Computed values

We ran r²SCAN on LiDyO2 (#14) (remark: without LO-TO splitting) and found that its highest optical phonon frequency at Γ is 640 1/cm.
When SrC2 (#12) is calculated with vdW-DF3-opt1 (remark: without LO-TO splitting), the highest optical phonon frequency at Γ is 1886 1/cm. Measurements on SrC2 (I4/mmm) find a highest zone-centre phonon of 1850 cm⁻¹ (powder).
We ran MACE-MPA-0 (machine-learned potential) on Cu2Ni3Sn2 (#166) (remark: without LO-TO splitting) and found that its highest optical phonon frequency at Γ is 243 1/cm.
We ran r²SCAN on YGaCO (#166) (remark: without LO-TO splitting) and found that its highest optical phonon frequency at Γ is 666 1/cm.
When LaAg4In (#216) is calculated with r²SCAN (remark: without LO-TO splitting), the highest optical phonon frequency at Γ is 212 1/cm.
We ran PET-MAD-S 1.6 (machine-learned potential) on HfZr5C3N3 (#8) (remark: without LO-TO splitting) and found that its highest optical phonon frequency at Γ is 682 1/cm.
We ran PBEsol on ordered In0.2Ga0.8Sb (#82) (remark: without LO-TO splitting) and found that its highest optical phonon frequency at Γ is 214 1/cm.
We ran PET-OMAD-S (machine-learned potential) on Pb3Si6C (Imm2) (remark: without LO-TO splitting) and found that its highest optical phonon frequency at Γ is 457 1/cm.
We ran PET-OMat-S (machine-learned potential) on SrBaAsCl (#160) (remark: without LO-TO splitting) and found that its highest optical phonon frequency at Γ is 154 1/cm.
We ran r²SCAN on SrCu2As2 (#139) (remark: has imaginary modes; without LO-TO splitting) and found that its highest optical phonon frequency at Γ is 190 1/cm.
When CaZr(SO4)3 (#161) is calculated with r²SCAN (remark: without LO-TO splitting), the highest optical phonon frequency at Γ is 1355 1/cm.
When LaPdAs (#216) is calculated with PBEsol (remark: without LO-TO splitting), the highest optical phonon frequency at Γ is 157 1/cm.
When CsVO3 (#57) is calculated with r²SCAN (remark: without LO-TO splitting), the highest optical phonon frequency at Γ is 986 1/cm.
When WVSiGe3 (Cm) is calculated with PET-OMAD-S (machine-learned potential) (remark: without LO-TO splitting), the highest optical phonon frequency at Γ is 343 1/cm.
We ran r²SCAN on ordered PtSe0.25S0.75 (#115) (remark: without LO-TO splitting) and found that its highest optical phonon frequency at Γ is 460 1/cm.
When Li2Si2O5 (Pbcn) is calculated with r²SCAN (remark: without LO-TO splitting), the highest optical phonon frequency at Γ is 1272 1/cm.
When Tl2CdGeS4 (#121) is calculated with PET-MAD-S 1.6 (machine-learned potential) (remark: without LO-TO splitting), the highest optical phonon frequency at Γ is 370 1/cm.
We ran PET-OMat-S (machine-learned potential) on ScAgCuIn (#216) (ε_biax = +1% in the (001) plane) (remark: without LO-TO splitting) and found that its highest optical phonon frequency at Γ is 201 1/cm.
We ran MACE-MPA-0 (machine-learned potential) on HgInNO (#26) (remark: without LO-TO splitting) and found that its highest optical phonon frequency at Γ is 510 1/cm.
When Sn3SSe3Te2 (#156) is calculated with r2SCAN+D3(BJ) (remark: without LO-TO splitting), the highest optical phonon frequency at Γ is 296 1/cm.
When BaLa3Ni2O8 (#38) is calculated with r2SCAN+U (remark: has imaginary modes; without LO-TO splitting), the highest optical phonon frequency at Γ is 639 1/cm.
When Ca2SCl2 (#166) is calculated with rev-vdW-DF2 (remark: without LO-TO splitting), the highest optical phonon frequency at Γ is 291 1/cm.
When CaCr(CO3)2 (P-1) is calculated with r2SCAN+U (remark: without LO-TO splitting), the highest optical phonon frequency at Γ is 1507 1/cm.
When BaLaCuTe3 (#63) is calculated with r2SCAN+rVV10 (remark: without LO-TO splitting), the highest optical phonon frequency at Γ is 155 1/cm.